Calculated properties

Co0.62Zr0.09Mo0.06B0.23 amorphous alloy by r2SCAN (remark: a learned potential made the glass) -> specific heat capacity in the harmonic approximation at 500 K 0.443 J/g·K, specific heat capacity in the harmonic approximation at 600 K 0.451 J/g·K
Sc-Co compound Sc2Co (space group I4/mcm, No. 140) by MS-B86bl -> formation energy per atom -0.20 eV atom⁻¹ [experiment: formation enthalpy -80.2 kJ/mol (by direct synthesis calorimetry)]
tungsten vanadium selenide W3VSe8 (space group P-6m2, No. 187) by HSE06+D3(BJ) -> total magnetic moment per atom 0.08 μ_B/atom
nickel gallium arsenide Ni8GaAs2 (space group Immm, No. 71) by r2SCAN -> main component V_zz of the EFG tensor at Ga -1.29 ×10²¹ V/m², EFG asymmetry parameter η at the Ga site 0.25, abs(C_Q) for Ga 5.34 MHz, highest nuclear quadrupole resonance frequency of gallium 2.70 MHz, main component V_zz of the EFG tensor at As -1.80 ×10²¹ V/m², EFG asymmetry parameter η at the As site 0.62
Nb-Ir-Ni compound Nb6IrNi (space group Pm-3, No. 200) by SCAN -> formation energy per atom -0.30 eV atom⁻¹
silver copper sulfide Ag3CuS2 (space group I41/a, No. 88) by r2SCAN -> mean atomic volume 19.2 A^3/atom [experiment: Ag3CuS2 (I41/amd): volume 18.41 Å³/atom (diffraction)]
Ti8C5(0001) on Ca3WO6(001) by r2SCAN+rVV10 (remark: this method failed a lab check: work of separation) -> ideal work of separation 3.08 J m-2
barium terbium niobium oxide Ba2TbNbO6 (space group I4/m, No. 87) by r2SCAN -> electron DOS effective mass 3.6 m0, CB effective density of states at 300 K 1.7e+20 per cm³, energy of the next conduction band above the lowest one 0.00 eV, m_h* 2.9 m0, hole density-of-states effective mass 10 m0, valence-band effective DOS at 300 K 8e+20 per cm³